Experimental results

- CsNa2H3S3O12 (P213, 84 atoms per cell, diffraction): conventional cell volume (lab-measured) 1180 Å³
- Bi2B3HO8 (Pbca, 112 atoms per cell, 293 K, diffraction): conventional cell volume (lab-measured) 1325 Å³
- C10H32BiI9N4 (Cmcm, 224 atoms per cell, 273 K, diffraction): conventional cell volume (lab-measured) 3372 Å³
- LiTmO2 (tetragonal, α-LiFeO2 type, I41/amd, Z = 4, X-ray diffraction): conventional cell volume (lab-measured) 197 Å³
- BaAl4 (body-centred tetragonal BaAl4 type, I4/mmm, Z = 2): conventional cell volume (lab-measured) 235.1 Å³
- FeSn2 (CuAl2 type, I4/mcm, Z = 4): conventional cell volume (lab-measured) 227.1 Å³
- HgS (P3121, Z = 3, diffraction): conventional cell volume (lab-measured) 143 Å³
- LaSi2 (ThSi2 type, I41/amd, 12 atoms per cell): conventional cell volume (lab-measured) 250.5 Å³
- Y7I12Fe (R-3, hexagonal axes, Z = 3, single crystal, X-ray diffraction): conventional cell volume (lab-measured) 2176 Å³
- LaClO (P4/nmm, 6 atoms per cell): conventional cell volume (lab-measured) 116.6 Å³
- Cs2S5 (P212121, 28 atoms per cell, diffraction): conventional cell volume (lab-measured) 895.6 Å³
- USnRu (Fe2P type, P-62m, Z = 3, X-ray diffraction): conventional cell volume (lab-measured) 186.3 Å³
- Pr8CoGa3 (P63mc, 24 atoms per cell, polycrystal, 295 K, powder XRD): conventional cell volume (lab-measured) 654.3 Å³
- Fe3BO5 (Pbam, Z = 4, diffraction): conventional cell volume (lab-measured) 357.8 Å³
- C5H5O3N3F (P21/c, Z = 4, 100 K, diffraction): conventional cell volume (lab-measured) 629.9 Å³
- Mn3B2O6 (Pnnm, 22 atoms per cell, diffraction): conventional cell volume (lab-measured) 227.6 Å³
- CeO2 (cerianite (fluorite type), Fm-3m, Z = 4, approximate value): conventional cell volume (lab-measured) 159.2 Å³
- ZrBi (Cmcm, 24 atoms per cell, 293 K, diffraction): conventional cell volume (lab-measured) 595.2 Å³
- Be(NO3)2(H2O)4 (I-42d, 84 atoms per cell, single crystal, X-ray diffraction): conventional cell volume (lab-measured) 846.5 Å³
- CuY (CsCl type, Pm-3m, Z = 1, 298 K): conventional cell volume (lab-measured) 41.99 Å³
- TiO2 (rutile, P42/mnm, Z = 2, 298 K): conventional cell volume (lab-measured) 62.43 Å³
- Al2O3 (corundum, R-3c, hexagonal axes, 30 atoms per cell, powder XRD): conventional cell volume (lab-measured) 254.7 Å³
- KLiYF5 (P21/c, 32 atoms per cell, diffraction): conventional cell volume (lab-measured) 437.7 Å³
- AlN (zincblende (B3), F-43m, Z = 4, X-ray powder diffraction): conventional cell volume (lab-measured) 83.17 Å³